{"formula": "ScAl3N4", "sg": "Pmn2_1", "xc": "hybrid DFT (HSE06)", "volume [Å³/atom]": 11.2}
{"formula": "LuIr2", "sg": "Fd-3m", "xc": "HSE06+D3", "volume [Å³/atom]": 16.7, "lab value": "volume 17.25 Å³/atom (diffraction)"}